PdRh3Te6 (R3, No. 146) by DFT-r2SCAN (remark: metallic, and in good metals electrons carry most of the heat) -> bulk modulus divided by modulus of rigidity 3.29, compressional wave velocity 4.07 km/s, transverse elastic wave velocity v_t 1.89 km/s, mean sound speed 2.13 km/s, Debye characteristic temperature 221 K, glass limit of κ_lat 0.53 W m⁻¹ K⁻¹
CaMgPt2Si2 (P-3m1, No. 164) by DFT-r2SCAN (remark: metallic, and in good metals electrons carry most of the heat) -> bulk modulus divided by modulus of rigidity 2.26, compressional wave velocity 4.58 km/s, transverse elastic wave velocity v_t 2.42 km/s, mean sound speed 2.70 km/s, Debye characteristic temperature 307 K, glass limit of κ_lat 0.76 W m⁻¹ K⁻¹
MgNb3O8 (Cm) by DFT-r2SCAN -> bulk modulus divided by modulus of rigidity 2.87, compressional wave velocity 6.83 km/s, transverse elastic wave velocity v_t 3.33 km/s, mean sound speed 3.75 km/s, Debye characteristic temperature 470 K, glass limit of κ_lat 1.3 W m⁻¹ K⁻¹
GeIrZr (P-62m, No. 189) by DFT-r2SCAN (remark: metallic, and in good metals electrons carry most of the heat) -> bulk modulus divided by modulus of rigidity 2.02, compressional wave velocity 5.40 km/s, transverse elastic wave velocity v_t 2.95 km/s, mean sound speed 3.29 km/s, Debye characteristic temperature 383 K, glass limit of κ_lat 0.96 W m⁻¹ K⁻¹ [experimental value: GeIrZr (Pnma): Debye temperature 374 K (polycrystal, calorimetric, T^3 term of low-temperature specific heat)]
B4PtV3 (Pmmm, No. 47) by DFT-r2SCAN (remark: metallic, and in good metals electrons carry most of the heat) -> bulk modulus divided by modulus of rigidity 1.67, compressional wave velocity 7.55 km/s, transverse elastic wave velocity v_t 4.36 km/s, mean sound speed 4.84 km/s, Debye characteristic temperature 682 K, glass limit of κ_lat 2.0 W m⁻¹ K⁻¹
BNbPd (Cmcm, No. 63) by DFT-r2SCAN (remark: metallic, and in good metals electrons carry most of the heat) -> bulk modulus divided by modulus of rigidity 2.06, compressional wave velocity 6.53 km/s, transverse elastic wave velocity v_t 3.55 km/s, mean sound speed 3.96 km/s, Debye characteristic temperature 508 K, glass limit of κ_lat 1.4 W m⁻¹ K⁻¹
SnTaZr (I4/mmm, No. 139) by DFT-r2SCAN (remark: metallic, and in good metals electrons carry most of the heat) -> bulk modulus divided by modulus of rigidity 2.98, compressional wave velocity 4.43 km/s, transverse elastic wave velocity v_t 2.13 km/s, mean sound speed 2.40 km/s, Debye characteristic temperature 258 K, glass limit of κ_lat 0.63 W m⁻¹ K⁻¹
ScPt5Al (P4/mmm) by DFT-r2SCAN (remark: metallic, and in good metals electrons carry most of the heat) -> bulk modulus divided by modulus of rigidity 2.38, compressional wave velocity 4.46 km/s, transverse elastic wave velocity v_t 2.32 km/s, mean sound speed 2.59 km/s, Debye characteristic temperature 306 K, glass limit of κ_lat 0.80 W m⁻¹ K⁻¹
Sc2Pd3Al (P-3m1) by DFT-r2SCAN (remark: metallic, and in good metals electrons carry most of the heat) -> bulk modulus divided by modulus of rigidity 3.61, compressional wave velocity 5.02 km/s, transverse elastic wave velocity v_t 2.26 km/s, mean sound speed 2.55 km/s, Debye characteristic temperature 297 K, glass limit of κ_lat 0.82 W m⁻¹ K⁻¹
Ba3Fe2O9Sr (P-3m1, No. 164) by r2SCAN+U -> bulk modulus divided by modulus of rigidity 1.58, compressional wave velocity 5.48 km/s, transverse elastic wave velocity v_t 3.21 km/s, mean sound speed 3.56 km/s, Debye characteristic temperature 440 K, glass limit of κ_lat 1.1 W m⁻¹ K⁻¹
AcNbO4 (I41/a) by DFT-r2SCAN -> bulk modulus divided by modulus of rigidity 3.05, compressional wave velocity 4.78 km/s, transverse elastic wave velocity v_t 2.28 km/s, mean sound speed 2.57 km/s, Debye characteristic temperature 308 K, glass limit of κ_lat 0.84 W m⁻¹ K⁻¹
Ni2O4Sr (P21/m, No. 11) by r2SCAN+U -> bulk modulus divided by modulus of rigidity 2.36, compressional wave velocity 6.17 km/s, transverse elastic wave velocity v_t 3.21 km/s, mean sound speed 3.59 km/s, Debye characteristic temperature 467 K, glass limit of κ_lat 1.3 W m⁻¹ K⁻¹
H3S2Tl (P-1, No. 2) by r2SCAN+rVV10 -> bulk modulus divided by modulus of rigidity 2.15, compressional wave velocity 2.03 km/s, transverse elastic wave velocity v_t 1.09 km/s, mean sound speed 1.22 km/s, Debye characteristic temperature 138 K, glass limit of κ_lat 0.34 W m⁻¹ K⁻¹
AuInPt2 (P4/mmm, No. 123) by DFT-r2SCAN (remark: metallic, and in good metals electrons carry most of the heat) -> bulk modulus divided by modulus of rigidity 3.07, compressional wave velocity 3.97 km/s, transverse elastic wave velocity v_t 1.89 km/s, mean sound speed 2.13 km/s, Debye characteristic temperature 248 K, glass limit of κ_lat 0.66 W m⁻¹ K⁻¹
brackebuschite (HMnO9Pb2V2) by r2SCAN+U -> bulk modulus divided by modulus of rigidity 2.28, compressional wave velocity 4.27 km/s, transverse elastic wave velocity v_t 2.25 km/s, mean sound speed 2.51 km/s, Debye characteristic temperature 318 K, glass limit of κ_lat 0.88 W m⁻¹ K⁻¹
Cr3GaTe8Zn2 (R-3m, No. 166) by r2SCAN+rVV10 -> bulk modulus divided by modulus of rigidity 2.10, compressional wave velocity 3.94 km/s, transverse elastic wave velocity v_t 2.13 km/s, mean sound speed 2.38 km/s, Debye characteristic temperature 238 K, glass limit of κ_lat 0.51 W m⁻¹ K⁻¹
FeAl3 (Cmcm) by DFT-r2SCAN (remark: metallic, and in good metals electrons carry most of the heat) -> bulk modulus divided by modulus of rigidity 1.35, compressional wave velocity 7.42 km/s, transverse elastic wave velocity v_t 4.53 km/s, mean sound speed 5.00 km/s, Debye characteristic temperature 617 K, glass limit of κ_lat 1.6 W m⁻¹ K⁻¹
Cl6CsLiPu (P-31c, No. 163) by r2SCAN+rVV10 -> bulk modulus divided by modulus of rigidity 2.70, compressional wave velocity 2.60 km/s, transverse elastic wave velocity v_t 1.30 km/s, mean sound speed 1.45 km/s, Debye characteristic temperature 135 K, glass limit of κ_lat 0.28 W m⁻¹ K⁻¹
C12H14N6O (Cc, No. 9) by r2SCAN+rVV10 -> bulk modulus divided by modulus of rigidity 2.78, compressional wave velocity 3.50 km/s, transverse elastic wave velocity v_t 1.73 km/s, mean sound speed 1.94 km/s, Debye characteristic temperature 274 K, glass limit of κ_lat 0.87 W m⁻¹ K⁻¹
PTc3 (I-42m, No. 121) by DFT-r2SCAN (remark: metallic, and in good metals electrons carry most of the heat) -> bulk modulus divided by modulus of rigidity 2.75, compressional wave velocity 6.38 km/s, transverse elastic wave velocity v_t 3.16 km/s, mean sound speed 3.54 km/s, Debye characteristic temperature 442 K, glass limit of κ_lat 1.2 W m⁻¹ K⁻¹
AlAu2Y3 (P4/mmm, No. 123) by DFT-r2SCAN (remark: metallic, and in good metals electrons carry most of the heat) -> bulk modulus divided by modulus of rigidity 2.33, compressional wave velocity 3.99 km/s, transverse elastic wave velocity v_t 2.08 km/s, mean sound speed 2.33 km/s, Debye characteristic temperature 243 K, glass limit of κ_lat 0.56 W m⁻¹ K⁻¹
InN2Sc4Sn (P-6m2, No. 187) by DFT-r2SCAN (remark: metallic, and in good metals electrons carry most of the heat) -> bulk modulus divided by modulus of rigidity 1.44, compressional wave velocity 6.36 km/s, transverse elastic wave velocity v_t 3.81 km/s, mean sound speed 4.22 km/s, Debye characteristic temperature 488 K, glass limit of κ_lat 1.2 W m⁻¹ K⁻¹
BiN2Th2 (I4/mmm, No. 139) by DFT-r2SCAN (remark: metallic, and in good metals electrons carry most of the heat) -> bulk modulus divided by modulus of rigidity 1.98, compressional wave velocity 3.53 km/s, transverse elastic wave velocity v_t 1.94 km/s, mean sound speed 2.16 km/s, Debye characteristic temperature 225 K, glass limit of κ_lat 0.50 W m⁻¹ K⁻¹
Al4RhY (Cmcm, No. 63) by DFT-r2SCAN (remark: metallic, and in good metals electrons carry most of the heat) -> bulk modulus divided by modulus of rigidity 1.73, compressional wave velocity 6.19 km/s, transverse elastic wave velocity v_t 3.53 km/s, mean sound speed 3.93 km/s, Debye characteristic temperature 446 K, glass limit of κ_lat 1.1 W m⁻¹ K⁻¹
Zr3Cr2Mn7 (R-3m) by DFT-r2SCAN (remark: metallic, and in good metals electrons carry most of the heat) -> bulk modulus divided by modulus of rigidity 1.13, compressional wave velocity 5.23 km/s, transverse elastic wave velocity v_t 3.34 km/s, mean sound speed 3.67 km/s, Debye characteristic temperature 432 K, glass limit of κ_lat 1.0 W m⁻¹ K⁻¹
Co28In3La18 (I4/mmm, No. 139) by DFT-r2SCAN (remark: metallic, and in good metals electrons carry most of the heat) -> bulk modulus divided by modulus of rigidity 3.11, compressional wave velocity 3.70 km/s, transverse elastic wave velocity v_t 1.76 km/s, mean sound speed 1.98 km/s, Debye characteristic temperature 215 K, glass limit of κ_lat 0.54 W m⁻¹ K⁻¹
Cr4AlC2P (P-6m2) by DFT-r2SCAN (remark: metallic, and in good metals electrons carry most of the heat) -> bulk modulus divided by modulus of rigidity 1.30, compressional wave velocity 7.40 km/s, transverse elastic wave velocity v_t 4.56 km/s, mean sound speed 5.03 km/s, Debye characteristic temperature 670 K, glass limit of κ_lat 1.8 W m⁻¹ K⁻¹
FeMn2O6Sn (P1, No. 1) by r2SCAN+U -> bulk modulus divided by modulus of rigidity 2.49, compressional wave velocity 6.96 km/s, transverse elastic wave velocity v_t 3.56 km/s, mean sound speed 3.99 km/s, Debye characteristic temperature 533 K, glass limit of κ_lat 1.6 W m⁻¹ K⁻¹
Al2Ru3Sc (Cmmm, No. 65) by DFT-r2SCAN (remark: metallic, and in good metals electrons carry most of the heat) -> bulk modulus divided by modulus of rigidity 2.23, compressional wave velocity 6.13 km/s, transverse elastic wave velocity v_t 3.25 km/s, mean sound speed 3.63 km/s, Debye characteristic temperature 445 K, glass limit of κ_lat 1.2 W m⁻¹ K⁻¹
Ir2MgSc4Zn (R-3m, No. 166) by DFT-r2SCAN (remark: metallic, and in good metals electrons carry most of the heat) -> bulk modulus divided by modulus of rigidity 2.92, compressional wave velocity 4.75 km/s, transverse elastic wave velocity v_t 2.30 km/s, mean sound speed 2.59 km/s, Debye characteristic temperature 294 K, glass limit of κ_lat 0.76 W m⁻¹ K⁻¹
BaBeF4 (Pnma) by DFT-r2SCAN -> bulk modulus divided by modulus of rigidity 3.22, compressional wave velocity 4.38 km/s, transverse elastic wave velocity v_t 2.05 km/s, mean sound speed 2.31 km/s, Debye characteristic temperature 288 K, glass limit of κ_lat 0.83 W m⁻¹ K⁻¹
LaVO4 (I41/a) by DFT-r2SCAN -> bulk modulus divided by modulus of rigidity 2.82, compressional wave velocity 6.17 km/s, transverse elastic wave velocity v_t 3.03 km/s, mean sound speed 3.40 km/s, Debye characteristic temperature 426 K, glass limit of κ_lat 1.2 W m⁻¹ K⁻¹